Computed values

Q: What does DFT (r2SCAN) give for tetragonal WTa₈ (space group I4/mmm, tetragonal)?
A: The pressure dependence ∂νi/∂P of the highest-frequency vibration is 1.3 cm-1/GPa, the Grüneisen constant of the highest-frequency vibration is 1.70, the minimum mode Grüneisen parameter for frequencies at or above 50 cm-1 is 0.9 and the K0 is 210 GPa.

Q: What does DFT (r2SCAN) give for triclinic Bi₂O₅S (space group P1, triclinic)?
A: The pressure dependence ∂νi/∂P of the highest-frequency vibration is -5.8 cm-1/GPa, the Grüneisen constant of the highest-frequency vibration is -0.27, the minimum mode Grüneisen parameter for frequencies at or above 50 cm-1 is -1.07 and the K0 is 47 GPa.

Q: What does DFT (r2SCAN) give for trigonal AlLaSi₂ (space group P3̄m1, trigonal)?
A: The pressure dependence ∂νi/∂P of the highest-frequency vibration is 6.4 cm-1/GPa, the Grüneisen constant of the highest-frequency vibration is 1.34, the minimum mode Grüneisen parameter for frequencies at or above 50 cm-1 is 0.3 and the K0 is 80 GPa.

Q: What does DFT (r2SCAN) give for BaZnPF (space group P4/nmm)?
A: The pressure dependence ∂νi/∂P of the highest-frequency vibration is 5.0 cm-1/GPa, the Grüneisen constant of the highest-frequency vibration is 0.94, the minimum mode Grüneisen parameter for frequencies at or above 50 cm-1 is 0.94 and the K0 is 60 GPa.

Q: What does r2SCAN+U+rVV10 give for monoclinic WCsCl₆ (space group C2/c, monoclinic)?
A: The pressure dependence ∂νi/∂P of the highest-frequency vibration is 5.7 cm-1/GPa, the Grüneisen constant of the highest-frequency vibration is 0.23, the minimum mode Grüneisen parameter for frequencies at or above 50 cm-1 is 0.21 and the K0 is 15 GPa.

Task: estimate the DFT (r2SCAN) result for Sc4TiN4 (space group I4/m).
Answer: pressure dependence ∂νi/∂P of the highest-frequency vibration 3.1 cm-1/GPa, Grüneisen constant of the highest-frequency vibration 0.91, minimum mode Grüneisen parameter for frequencies at or above 50 cm-1 0.91 and K0 176 GPa

Q: What does DFT (r2SCAN) give for Ge3Si (space group P-4m2)?
A: The pressure dependence ∂νi/∂P of the highest-frequency vibration is 5.2 cm-1/GPa, the Grüneisen constant of the highest-frequency vibration is 1.00, the minimum mode Grüneisen parameter for frequencies at or above 50 cm-1 is -1.1 and the K0 is 78 GPa.

Task: estimate the DFT (r2SCAN) result for hexagonal TiTe (space group P6₃/mmc, hexagonal).
Answer: pressure dependence ∂νi/∂P of the highest-frequency vibration 6.6 cm-1/GPa, Grüneisen constant of the highest-frequency vibration 1.39, minimum mode Grüneisen parameter for frequencies at or above 50 cm-1 1.38 and K0 53 GPa

Q: What does r2SCAN+rVV10 give for 2H-SnS2 (space group P-3m1)?
A: The pressure dependence ∂νi/∂P of the highest-frequency vibration is 1.0 cm-1/GPa, the Grüneisen constant of the highest-frequency vibration is 0.07, the minimum mode Grüneisen parameter for frequencies at or above 50 cm-1 is 0.07 and the K0 is 25 GPa.
Experimentally, it has a bulk modulus of 27.9 GPa.

Task: estimate the r2SCAN+U result for GeMoO4 (space group I41md).
Answer: pressure dependence ∂νi/∂P of the highest-frequency vibration 5.3 cm-1/GPa, Grüneisen constant of the highest-frequency vibration 1.62, minimum mode Grüneisen parameter for frequencies at or above 50 cm-1 -3.6 and K0 244 GPa

Q: What does DFT (r2SCAN) give for alpha-PbO₂ (space group Pbcn, orthorhombic)?
A: The pressure dependence ∂νi/∂P of the highest-frequency vibration is 7.4 cm-1/GPa, the Grüneisen constant of the highest-frequency vibration is 1.45, the minimum mode Grüneisen parameter for frequencies at or above 50 cm-1 is -5.3 and the K0 is 122 GPa.
Experimentally, it has a bulk modulus of 141 GPa (II).

Task: estimate the r2SCAN+rVV10 result for monoclinic Ge₂TeSe (space group Pm, monoclinic).
Answer: pressure dependence ∂νi/∂P of the highest-frequency vibration -5.2 cm-1/GPa, Grüneisen constant of the highest-frequency vibration -1.01, minimum mode Grüneisen parameter for frequencies at or above 50 cm-1 -1.9 and K0 35 GPa
In experiments on Ge2TeSe (alloy, R3m), the bulk modulus is 43 GPa (synchrotron powder XRD in a diamond anvil cell).

Task: estimate the r2SCAN+rVV10 result for La2TeI2 (space group R-3m).
Answer: pressure dependence ∂νi/∂P of the highest-frequency vibration 4.4 cm-1/GPa, Grüneisen constant of the highest-frequency vibration 0.60, minimum mode Grüneisen parameter for frequencies at or above 50 cm-1 0.6 and K0 22 GPa

Q: What does DFT (r2SCAN) give for tennantite (Cu₁₂As₄S₁₃)?
A: The pressure dependence ∂νi/∂P of the highest-frequency vibration is 4.5 cm-1/GPa, the Grüneisen constant of the highest-frequency vibration is 0.84, the minimum mode Grüneisen parameter for frequencies at or above 50 cm-1 is -1.0 and the K0 is 71 GPa.

Task: estimate the r2SCAN+U result for tetragonal VLaSrO₄ (space group I4mm, tetragonal).
Answer: pressure dependence ∂νi/∂P of the highest-frequency vibration 8.9 cm-1/GPa, Grüneisen constant of the highest-frequency vibration 2.16, minimum mode Grüneisen parameter for frequencies at or above 50 cm-1 0.88 and K0 153 GPa

Task: estimate the DFT (r2SCAN) result for hexagonal Mn₅Si₃ (space group P6₃/mcm, hexagonal).
Answer: pressure dependence ∂νi/∂P of the highest-frequency vibration 5.0 cm-1/GPa, Grüneisen constant of the highest-frequency vibration 1.69, minimum mode Grüneisen parameter for frequencies at or above 50 cm-1 0.9 and K0 149 GPa